First-principles data

Task: estimate the PET-OMAD-S (machine-learned potential) result for LaAgPb2 in P4/nmm.
Answer: V/N 26.7 Å^3/atom

Q: What does PET-MAD-S 1.6 (machine-learned potential) give for Y4Sc3InN8 in P2/m (-1% uniaxial strain along [001])?
A: The V/N is 13.1 Å^3/atom.

Task: estimate the r2SCAN meta-GGA result for Lu$_{3}$Si$_{3}$C$_{2}$H in P$\bar{6}$2m, hexagonal.
Answer: V/N 13.8 Å^3/atom

Task: estimate the DFT (PBE) result for tetragonal BaO2 in I4/mmm (-1.2% biaxial strain in the (001) plane).
Answer: V/N 16.9 Å^3/atom
When unstrained BaO2 (I4/mmm) is measured, the volume is 16.33 Å³/atom (diffraction).

Task: estimate the r2SCAN meta-GGA result for CrB-type ZrAl.
Answer: V/N 19.6 Å^3/atom

Q: What does optB86b-vdW give for RhO(OH) in Pmn21 (no spin)?
A: The V/N is 8.3 Å^3/atom.

Q: What does DFT (PBEsol) give for AlBN$_{2}$ in R3m, rhombohedral (biaxially strained by -3% in the (11$\bar{2}$0) plane)?
A: The V/N is 7.9 Å^3/atom.

Q: What does DFT (PBEsol) give for Ba$_{2}$SrHg$_{3}$ in P$\bar{3}$m1, trigonal?
A: The V/N is 32.8 Å^3/atom.

Task: estimate the SCAN result for K2PdBr4 in P4/mmm (+1% uniaxial strain along [001]).
Answer: V/N 33.6 Å^3/atom
In the lab, unstrained K2PdBr4 (P4/mmm) shows a volume of 33.79 Å³/atom (diffraction).

Q: What does r2SCAN meta-GGA give for rock-salt lanthanum monotelluride in Fm$\bar{3}$m, cubic?
A: The V/N is 34.2 Å^3/atom.
Measurements on it find a volume of 33.22 Å³/atom (diffraction).

Task: estimate the DFT (PBEsol) result for AlBP$_{2}$ in P$\bar{4}$m2, tetragonal.
Answer: V/N 15.7 Å^3/atom

Task: estimate the HSE06 hybrid DFT result for CsLiHfF$_{6}$ in P312, trigonal.
Answer: V/N 19.1 Å^3/atom